formula  space group  system  theory  cell volume per atom [A^3/atom]  experiment
PtAl<sub>4</sub>Ge<sub>5</sub>  Cmcm, No. 63  non-spin-polarized  r²SCAN  20.9  -
TaTiMo3  I4mm  -  GGA-PBEsol  15.7  -
NaAc(SO<sub>4</sub>)<sub>2</sub>  P-1, No. 2  -  r²SCAN  13.3  -
Bi<sub>2</sub>In<sub>2</sub>SO<sub>5</sub>  P1, No. 1  -  r²SCAN  16.5  -
KTlW<sub>2</sub>O<sub>8</sub>  C2/c, No. 15  -  r²SCAN  13.2  -
Ti<sub>4</sub>InGeC<sub>2</sub>  P-6m2, No. 187  -  SCAN  14.0  -
ReFe4  Fmmm  -  r²SCAN  12.5  -
Ba<sub>2</sub>As<sub>2</sub>Se<sub>5</sub>  P2<sub>1</sub>, No. 4  -  r²SCAN+rVV10  29.1  volume = 29.21 Å³/atom (293 K, diffraction)
CuAuCdGeTe<sub>4</sub>  I-4, No. 82  -  SCAN+rVV10  29.0  -
ZnSn<sub>x</sub>Si<sub>1−x</sub>As<sub>2</sub> (x = 0.625)  I-42d, No. 122  random mixed crystal  r²SCAN+rVV10  23.5  -
GeP<sub>4</sub>  P2<sub>1</sub>/c, No. 14  -  r²SCAN  19.8  -
Fe<sub>3</sub>CoP<sub>2</sub>  Pmc2<sub>1</sub>, No. 26  -  r²SCAN  10.9  -
B<sub>4</sub>O<sub>5</sub>F<sub>2</sub>  C2/m, No. 12  -  r²SCAN+rVV10  11.1  -
La12YIn3  P4/mmm  -  r²SCAN  33.9  -
UO<sub>2</sub>(O<sub>2</sub>)·4H<sub>2</sub>O  C2/c, No. 15  -  r²SCAN+rVV10  9.4  volume = 9.79 Å³/atom (diffraction)
La<sub>2</sub>YSb<sub>3</sub>  C2/m, No. 12  -  r²SCAN+rVV10  33.0  -
SrCu<sub>2</sub>O<sub>2</sub>  I4<sub>1</sub>/amd, No. 141  biaxially strained by +1% in the (001) plane  r²SCAN  14.8  -
chalcopyrite cadmium tin diarsenide  I-42d, No. 122  biaxially strained by -1% in the (100) plane  HISS  27.6  -
SnSi<sub>2</sub>O<sub>6</sub>  C222, No. 21  at 5 gigapascals  rigid-ion Morse (force field)  16.1  -
NbNi<sub>6</sub>Al  P-6m2, No. 187  -  r²SCAN  11.5  -
CuTa<sub>2</sub>O<sub>6</sub> (copper(II) tantalate)  P-1, No. 2  -  r²SCAN+U  12.4  -
K<sub>4</sub>FeP<sub>2</sub>S<sub>8</sub>  P-1, No. 2  -  r²SCAN+rVV10  25.3  -
ordered Mg<sub>0.5</sub>Cd<sub>0.5</sub>As<sub>2</sub>  F222, No. 22  -  r²SCAN+rVV10  24.4  -
zinc-blende CdSe  F-43m  -  r²SCAN  28.9  CdSe (P63mc): volume = 28.05 Å³/atom (diffraction)
SnSe<sub>2</sub> (stannic selenide)  R-3m, No. 166  at 6 gigapascals  vdW-DF-cx  23.6  SnSe2 (P-3m1) at ambient pressure: volume = 25.73 Å³/atom (diffraction)
scheelite gadolinium(III) arsenate  -  -  r²SCAN  12.1  -
CH<sub>2</sub>N<sub>4</sub>O  P4<sub>1</sub>2<sub>1</sub>2, No. 92  -  r²SCAN+rVV10  9.9  volume = 10.51 Å³/atom (296 K, diffraction)
SrCa<sub>2</sub>SnTe<sub>4</sub>  Cm, No. 8  -  r²SCAN  34.2  -
Nb<sub>3</sub>CoC  Cmcm, No. 63  -  r²SCAN  14.2  -
Ti<sub>3</sub>Nb<sub>3</sub>B<sub>4</sub>  Amm2, No. 38  -  r²SCAN  12.2  -
NbFeNiAl  F-43m  -  r²SCAN  13.2  -
KUCuS<sub>3</sub>  Cmcm, No. 63  -  DFT-LDA  21.6  volume = 23.66 Å³/atom (293 K, diffraction)